Simulation summary

MgSbAsO6 (P-31c) by r2SCAN => bulk modulus B 139 GPa
BaAg2SnS4 (I-42m, No. 121) by HSE06 => cell volume per atom 25.3 Å³ per atom; vs measured: BaAg2SnS4 (I222): volume = 24.78 Å³/atom (diffraction)